DFT results

Task: estimate the SOGGA result for orthorhombic IrGe (Pnma).
Answer: volume 15.2 Å³ per atom
Experimentally, it has a volume of 15.37 Å³/atom (diffraction).

Task: estimate the r2SCAN+U+rVV10 result for trigonal K<sub>3</sub>AgMn<sub>2</sub>Br<sub>9</sub> (P-3m1).
Answer: volume 29.7 Å³ per atom

Task: estimate the WC result for cubic MgSc<sub>2</sub>Al (Fm-3m).
Answer: volume 20.3 Å³ per atom

Task: estimate the MACE-MPA-0 (machine-learned potential) result for scheelite strontium tungsten oxide ([110] axis strained uniaxially by -1.5%).
Answer: volume 15.4 Å³ per atom

Q: What does DFT-PBEsol give for tetragonal tungsten hemiboride (W<sub>2</sub>B) (I4/mcm) ([100] axis strained uniaxially by +1.5%)?
A: The volume is 12.2 Å³ per atom.
When unstrained W2B (I4/mcm) is measured, the volume is 12.26 Å³/atom (diffraction).

Task: estimate the r2SCAN+rVV10 result for NiHf2GeTe5 (P-3m1).
Answer: volume 26.9 Å³ per atom

Task: estimate the DFT-PBEsol result for cubic ZrFeIrIn (F-43m).
Answer: volume 15.9 Å³ per atom

Task: estimate the MACE-MPA-0 (machine-learned potential) result for tetragonal Sc<sub>2</sub>SbO<sub>2</sub> (I4/mmm).
Answer: volume 16.8 Å³ per atom